We ran r²SCAN on orthorhombic GdNiAl4 (Cmcm) and found that its computed band gap is 0.00 eV.
We ran TASK on orthorhombic SiP (Cmc21) and found that its computed band gap is 1.84 eV. As measured, it has a band gap of 1.71 eV.
When orthorhombic Cr3Mn5 (Cmmm) is calculated with r²SCAN, the computed band gap is 0.00 eV.
We ran HSE06+D3(BJ) on MgAu2F8 (C2/m) (-1.5% biaxial strain in the (001) plane) and found that its computed band gap is 3.98 eV.